formula, space group, system, theory, remark, result, experiment
CaLaCo, P3̄m1, -, r²SCAN, -, states at the Fermi level 0.65 per eV per atom, -
K3TaPoSe3, R3m, -, r²SCAN+rVV10, -, electron mass (in the ab plane) 1.9 m_e; electron mass (along c) 0.89 m_e, -
Na2MgSnS4, I-42m, -, BLYP+D3, -, calculated smallest direct gap 2.169 eV, -
HfCoNiSi₂, I4̄m2, -, r²SCAN, -, calculated band gap 0.00 eV, -
Rb2PtCl4F2, I4/mmm, -, r²SCAN+rVV10, -, volume 24.0 Å³/atom, -
LiY₆Al₃S₁₄, P3, -, r²SCAN+rVV10, -, energy of formation -2.03 eV/atom, -
"InSb/CdMgTe (Cd fraction 0.0625) heterostructure, strained to InSb (110)", -, -, HSE06 + SOC, -, hole barrier from the first layer into the second 1.443 eV; calculated first layer's gap 0.077 eV; calculated second layer's gap 2.736 eV, -
LiY₂TaO₆, R3, -, r²SCAN, -, mean Bader charge (Li) 0.91 e; mean Bader charge (Y) 2.25 e; mean Bader charge (Ta) 2.95 e; mean Bader charge (O) -1.39 e, -
Ti₄WBi₂, I4/mcm, -, r²SCAN, -, shear modulus 46.8 GPa; Young's modulus 117 GPa; Poisson ratio 0.25; density 8.93 g/cm³; hydrostatic bulk modulus 76.9 GPa; universal anisotropy index 0.15, -
C₁₁H₉N₃O₂S, P2₁, -, r²SCAN+rVV10, -, energy above hull 389 meV/atom; cohesive energy 4.94 eV/atom; density 1.49 g/cm³, -
MgAu2SnSe4, I-4, -, PET-MAD-S 1.6 (machine-learned potential), without LO-TO splitting, top optical phonon 278 cm-1, -
Mg₃NiSi₃, C2/m, -, r²SCAN, -, permittivity at 633 nm (ε1) 8.0; permittivity at 633 nm (ε2) 16, -
LiTl₂MnI₆, P1̄, -, r²SCAN+U+rVV10, -, nearest neighbours (Mn–I) 2.76 Å; nearest neighbours (Li–I) 2.83 Å; nearest neighbours (Tl–I) 3.43 Å, -
Tc₅Ge₂As₅, P4̄n2, (001) surface, RPBE, -, adsorption energy of H by RPBE -0.31 eV; adsorption energy of OH by RPBE -0.49 eV; adsorption energy of H less that of OH by RPBE 0.18 eV, -
Gd₂Mn₃Sb₄S₁₂, P1̄, 155Gd nuclear gamma resonance (NGR) spectrum, r²SCAN, -, isomer shift against a source in SmPd3 (Gd) 0.60 mm/s; quadrupole coupling (Gd) -2.48 mm/s; field gradient Vzz (Gd) -5.64 ×10²¹ V/m²; field gradient's asymmetry (Gd) 0.57, -
HfPN₃, C2/c, at 600 K, r²SCAN, -, median free path (heat carriers) 13 nm; median speed (heat carriers) 3.4 km/s; median lifetime (heat carriers) 4.4 ps, -
BaP₂O₄H₄, Ccce, "neutral point defect V_H, 44-atom cell", HSE06+D3(BJ), -, calculated widest gap near the Fermi level 2.865 eV; calculated gap between filled and empty levels 2.865 eV; net spin moment of the cell 1 μB; largest spin moment on one atom 0.111 μB, -
MgAgP, F4̄3m, -, r²SCAN shifted to the HSE06 gap, -, refractive index at long wavelengths 3.33; electronic permittivity 11.1; refractive index at 589 nm 3.75; onset of direct absorption at 1 per μm 0.78 eV; calculated onset above band gap 0.04 eV; onset of direct absorption at 10 per μm 2.01 eV, -
Sr₂CaAg₄Zn₃, P4̄m2, -, r²SCAN, -, field gradient Vzz (Sr) 2.05 ×10²¹ V/m²; field gradient's asymmetry (Sr) 0.51; quadrupole coupling size (Sr) 15.1 MHz; highest NQR line (Sr) 2.46 MHz; field gradient Vzz (Ca) 1.48 ×10²¹ V/m²; field gradient's asymmetry (Ca) 0.00, -
LuMg(100) [Pm3̄m]/PbS(100) [Fm3̄m] stack, -, -, r²SCAN+rVV10, -, shortest distance across 2.47 Å, -
rocksalt aluminum nitride, -, point defect V_N, r²SCAN with HSE06 band edges, -, unpaired electrons (charge +3) 0.00; unpaired electrons (charge +2) 1; unpaired electrons (charge +1) 0.00; unpaired electrons (charge 0) 1; unpaired electrons (charge -2) 1; unpaired electrons (charge -3) 0.00, -
scheelite-type YVO4, I41/a, "Mg on Y's site, in the growth that favours it most", r²SCAN with HSE06 band edges, further charges may be stable, formation energy with Fermi level in mid gap 1.24 eV, -
HfSn₂, P6₂22, -, r²SCAN, -, net moment 0.00 μB/atom, -
anti-Ruddlesden-Popper Ba₄Sb₂O, I4/mmm, -, r²SCAN+rVV10, -, volume 35.9 Å³/atom, volume = 33.55 Å³/atom (diffraction)
Cd₂HgS₂Te, Imm2, -, revTPSS, doubtful: the gap is so narrow that the bands may be inverted, mean electron mass 0.05 m_e, -
Ti5Ru4Rh, P4/mmm, -, r²SCAN, "metallic, and in good metals electrons carry most of the heat", electronic thermal conductivity by Wiedemann Franz at 300 K 35 W/(m K); bulk over shear modulus 2.14; longitudinal sound speed 6.54 km/s; transverse sound speed 3.51 km/s; mean sound speed 3.92 km/s; Debye temperature 479 K; minimum lattice thermal conductivity 1.3 W/(m K), -
Ge₃As₂Te₆, R3̄m, "(0001) surface, terminated by Te over As, from the bulk band edges", HSE, -, surface ionization energy 4.50 eV, -
CaCoN₃, C2/m, -, r²SCAN, "With all its spins parallel, the crystal lies 86 meV per spin above this order in r2SCAN, which is far less than in the model. So its spins don't follow the model, and none of these values can be relied on", mean field temperature 978 K; Curie Weiss temperature -1080 K; magnon bandwidth 289 meV; fastest magnon speed 110 km/s; slowest magnon speed 6.0 km/s, -
Cu₂GaSe₃, Cc, -, r²SCAN, -, mean Bader basin volume (Cu) 14.7 Å³; mean Bader basin volume (Ga) 14.8 Å³; mean Bader basin volume (Se) 27.8 Å³, -
Sr₂Au₃Ga₆, P6̄2m, "(101̄0) surface, 13.6 Å film", HISS, -, work function 3.38 eV, -
Zr₂TiIn₂, C2/m, -, r²SCAN, -, largest spin moment within a sphere 1.13 μB, -
Pb₂VBr₆, R3̄, -, r²SCAN+U+rVV10, -, distance to the next valence band of its spin 0.01 eV, -